Ga23O27N5 (P1) by DFT (r2SCAN) -> atomic volume 10.3 Å^3/atom
cubic Nb₃Ru (Fm3̄m) by hybrid DFT (HSE06) -> atomic volume 16.3 Å^3/atom
tetragonal Hf₂PdH₂ (I4/mmm) by DFT (r2SCAN) -> atomic volume 12.5 Å^3/atom
tetragonal LiPN₂ (P4₃2₁2) by DFT (r2SCAN) -> atomic volume 9.4 Å^3/atom [experimental value: LiPN2 (I-42d): volume 9.31 Å³/atom (diffraction)]